Experimentally, Co3O4 (Fd-3m) has a shear modulus of 83.7 GPa (polycrystal, 295 K, resonant ultrasound spectroscopy), a Young's modulus of 219 GPa (polycrystal, 295 K, resonant ultrasound spectroscopy) and a Poisson's ratio of 0.308 (polycrystal, 295 K, resonant ultrasound spectroscopy). When cubic Co₃O₄ (cobalt(II,III) oxide) in Fd3̄m, no. 227 is calculated with r2SCAN+U, the isotropic shear modulus is 88.8 GPa, the isotropic modulus of elasticity E is 235 GPa, the Poisson coefficient ν in the isotropic approximation is 0.322, the elastic stiffness constant C11 is 302 GPa, the elastic stiffness constant C12 is 179 GPa and the elastic stiffness constant C13 is 179 GPa. Measurements on AlO(OH) (Pnma) find a shear modulus of 117.2 GPa (by Brillouin spectroscopy, on a single crystal). When diaspore (AlO(OH)) in Pnma is calculated with HSE06+D3, the isotropic shear modulus is 128 GPa, the isotropic modulus of elasticity E is 307 GPa, the Poisson coefficient ν in the isotropic approximation is 0.195, the elastic stiffness constant C11 is 367 GPa, the elastic stiffness constant C12 is 98.0 GPa and the elastic stiffness constant C13 is 83.4 GPa. Measurements on ZnFe2O4 (Fd-3m) find a shear modulus of 62.5 GPa (single crystal, Hill average of ultrasonic elastic constants of Watanabe et al.), a C11 of 250.5 GPa (ultrasonic phase comparison) and a C12 of 140.8 GPa (single crystal, ultrasonic). When spinel zinc ferrite in Fd3̄m, no. 227 is calculated with r2SCAN+U, the isotropic shear modulus is 75.2 GPa, the isotropic modulus of elasticity E is 199 GPa, the Poisson coefficient ν in the isotropic approximation is 0.320, the elastic stiffness constant C11 is 255 GPa, the elastic stiffness constant C12 is 149 GPa and the elastic stiffness constant C13 is 149 GPa. As measured, ErPdSb (F-43m) has a Young's modulus of 123 GPa (half-Heusler, polycrystal, spark plasma sintered, PEM). When cubic ErPdSb in F4̄3m, no. 216 is calculated with OFR2, the isotropic shear modulus is 50.5 GPa, the isotropic modulus of elasticity E is 131 GPa, the Poisson coefficient ν in the isotropic approximation is 0.294, the elastic stiffness constant C11 is 166 GPa, the elastic stiffness constant C12 is 75.5 GPa and the elastic stiffness constant C13 is 75.5 GPa. We ran PBE+D3 on hexagonal La2O3 in P-3m1 and found that its isotropic shear modulus is 41.7 GPa, its isotropic modulus of elasticity E is 112 GPa, its Poisson coefficient ν in the isotropic approximation is 0.343, its elastic stiffness constant C11 is 206 GPa, its elastic stiffness constant C12 is 124 GPa and its elastic stiffness constant C13 is 82.4 GPa. In experiments on TiO2 (P42/mnm), the shear modulus is 111.5 GPa (polycrystal, 298 K, density 4250 kg/m3, read from graph), the Young's modulus is 284.2 GPa (density 4250 kg/m3, read from graph), the Poisson's ratio is 0.28 (296 K, purity 99.6%, sample density 4.01 g/cm3), the C11 is 273 GPa (rutile, single crystal, 293 K), the C12 is 175 GPa (single crystal, 300 K) and the C13 is 147 GPa (rutile, single crystal). We ran vdW-DF2 on rutile titanium dioxide in P4₂/mnm, no. 136 and found that its isotropic shear modulus is 106 GPa, its isotropic modulus of elasticity E is 269 GPa, its Poisson coefficient ν in the isotropic approximation is 0.270, its elastic stiffness constant C11 is 247 GPa, its elastic stiffness constant C12 is 159 GPa and its elastic stiffness constant C13 is 135 GPa. When orthorhombic BaV₂O₆·H₂O in P2₁2₁2₁, no. 19 is calculated with PBE+D3, the isotropic shear modulus is 17.1 GPa, the isotropic modulus of elasticity E is 44.1 GPa, the Poisson coefficient ν in the isotropic approximation is 0.289, the elastic stiffness constant C11 is 60.3 GPa, the elastic stiffness constant C12 is 30.6 GPa and the elastic stiffness constant C13 is 25.0 GPa. We ran HSE06+D3 on ferroelectric sodium nitrite and found that its isotropic shear modulus is 13.6 GPa, its isotropic modulus of elasticity E is 35.6 GPa, its Poisson coefficient ν in the isotropic approximation is 0.311, its elastic stiffness constant C11 is 38.7 GPa, its elastic stiffness constant C12 is 25.1 GPa and its elastic stiffness constant C13 is 12.0 GPa. When PrRu4P12 in Im-3 is calculated with optB88-vdW, the isotropic shear modulus is 99.6 GPa, the isotropic modulus of elasticity E is 247 GPa, the Poisson coefficient ν in the isotropic approximation is 0.239, the elastic stiffness constant C11 is 289 GPa, the elastic stiffness constant C12 is 91.6 GPa and the elastic stiffness constant C13 is 91.6 GPa. When orthorhombic PbFeO(BO₃) in Pnma, no. 62 is calculated with HSE06+D3, the isotropic shear modulus is 38.8 GPa, the isotropic modulus of elasticity E is 99.9 GPa, the Poisson coefficient ν in the isotropic approximation is 0.286, the elastic stiffness constant C11 is 72.4 GPa, the elastic stiffness constant C12 is 43.3 GPa and the elastic stiffness constant C13 is 76.0 GPa. We ran HSE06+D3 on fcc palladium hydride and found that its isotropic shear modulus is 56.9 GPa, its isotropic modulus of elasticity E is 157 GPa, its Poisson coefficient ν in the isotropic approximation is 0.379, its elastic stiffness constant C11 is 260 GPa, its elastic stiffness constant C12 is 193 GPa and its elastic stiffness constant C13 is 193 GPa. In the lab, Bi12TiO20 (I23) shows a C11 of 112 GPa (295 K, piezoelectric resonance) and a C12 of 26 GPa (295 K, piezoelectric resonance). We ran LDA on sillenite Bi₁₂TiO₂₀ and found that its isotropic shear modulus is 36.6 GPa, its isotropic modulus of elasticity E is 93.3 GPa, its Poisson coefficient ν in the isotropic approximation is 0.274, its elastic stiffness constant C11 is 140 GPa, its elastic stiffness constant C12 is 32.9 GPa and its elastic stiffness constant C13 is 32.9 GPa.